[GLLB-SC] magnesium selenide (#36): mean electron effective mass = 0.24 electron masses
[PET-OMat-S (machine-learned potential)] common salt, ε_[110] = -1.6%, uniaxial: volume = 23 Å³ per atom [lab value: unstrained NaCl (Fm-3m): volume 21.99 Å³/atom (293 K, diffraction)]
[DFT-r2SCAN] RbOH·3H2O (#8): density = 2.19 g/cm³, energy above competing phases = 30 meV/atom, cohesive energy = 3.52 eV/atom
[PET-MAD-S 1.6 (machine-learned potential)] Ge2SiC (#115), under biaxial strain of -2% in the (001) plane: energy relative to the unstrained cell = 7.373 meV/atom, mean in-plane stress, positive in tension = -3.698 GPa
[DFT-PBEsol] CoNiGeSi (#6): volume = 12 Å³ per atom
[HSEsol] AgBiSCl2 (#63): computed least direct gap = 1.99 eV, density = 5.93 g/cm³, energy above competing phases = -28 meV/atom
[DFT-PBEsol] CaThB4C4 (#83): formation energy = -0.4 eV per atom
[DFT (LDA)] Cu2InAlO4 (R-3m) (remark: doubtful): hole mass (harmonic mean over directions) = 1.285 m_e
[DFT-PBE] YbCuGeH (#129): net magnetic moment = 0.0 μB per atom
[DFT-PBEsol] YSc3InN5 (#8), under biaxial strain of -0.5% in the (010) plane: mean electron effective mass = 0.38 electron masses
[DFT-r2SCAN] Na3Mn2NiAs3 (#129): volume = 20 Å³ per atom
[DFT-r2SCAN] ZnSiN2 (Pmc21): mean electron effective mass = 0.34 electron masses
[DFT-PBE] BeCdP2Se (P21/c): formation energy = -0.3 eV per atom
[rev-vdW-DF2] YBiSe (#129): density = 7.77 g/cm³, states at Fermi level = 0.08 per eV per atom
[DFT-PBE] NaBaSbO3 (#173): net magnetic moment = 0.0 μB per atom
[DFT-r2SCAN] MgHg2ZnS4 (Pc): density = 5.50 g/cm³, energy above competing phases = 30 meV/atom, cohesive energy = 2.75 eV/atom
[derived from perturbation theory for the dielectric response (r2SCAN)] Bi2AuGeSe5 (#10): largest principal refractive index = 4.81, mean Born charge of Ge = 4.90 e
[DFT-r2SCAN] CoTc2O8 (#15): spin polarisation of a current along its best direction = 0.0 %, largest altermagnetic splitting = 0.00 eV, mean altermagnetic splitting = 0.000 eV, lead of the best altermagnetic order over the best other = -13.5 meV per magnetic atom
[DFT-HSE06] lutetium oxysulphate (#15): computed least direct gap = 7.32 eV
[r2SCAN+U] double perovskite Ba2FeMoO6 (Fm-3m): density = 6.44 g/cm³, energy above competing phases = -5 meV/atom
[PBE0@PBE] CdSnF6 (R-3): computed smallest direct gap = 6.878 eV
[DFT (LDA)] ordered SnS0.5Se0.5 (#31): volume = 24 Å³ per atom
[DFT-PBEsol] SrAgTeF (#129): computed smallest direct gap = 1.327 eV
[r2SCAN+U] Li7Fe9O16 (#2): formation energy = -1.9 eV per atom
[PET-OMAD-S (machine-learned potential)] antifluorite Li2S (Fm-3m), -1% uniaxial strain along [111]: energy relative to the unstrained cell = 0.357 meV/atom, uniaxial stress, positive in tension = -0.765 GPa
[DFT (LDA)] claudetite (arsenious oxide): density = 4.38 g/cm³ [lab value: density 4020 kg/m³, or 4.02 g/cm³ (monoclinic (claudetite II))]
[constrained RPA (on r2SCAN's bands without spin)] RbCrF6 (#148), bands: r2scan: repulsion U in the frontier d bands by constrained RPA = 5.8 eV, Hund's coupling J in the frontier d bands by constrained RPA = 0.44 eV, ratio U/W of the frontier d bands by constrained RPA = 28.00, ratio of the cost of moving an electron between two ions to its orbitals' spread by hopping = 22.14
[PET-OMAD-S (machine-learned potential)] D022 TiAl3 (I4/mmm): shear modulus (Hill average) = 82.62 GPa, Young's modulus (Hill average) = 194.5 GPa, elastic constant C11 = 186.5 GPa, elastic constant C12 = 79.38 GPa, elastic constant C13 = 42.48 GPa, elastic constant C33 = 202.2 GPa [lab value: shear modulus 93 GPa (tI8, polycrystal, average of single-crystal constants), Young's modulus 220 GPa (nanoindentation), C11 217.7 GPa (tetragonal, single crystal), C12 57.7 GPa (tetragonal, single crystal), C13 45.5 GPa (tetragonal, single crystal), C33 217.5 GPa (tetragonal, single crystal)]
[AM05] TiNiSi2 (Pmmm): density of states within about 0.4 eV of the Fermi level = 0.508 states/eV per atom
[DFT-r2SCAN] tantalum oxide nitride (#198), (201) slab: surface energy = 0.6 J/m²
[DFT-HSE06] K2HAsO4 (P21): computed least direct gap = 5.75 eV
[DFT-r2SCAN] ScRh3H5 (#111): formation energy = -0.3 eV per atom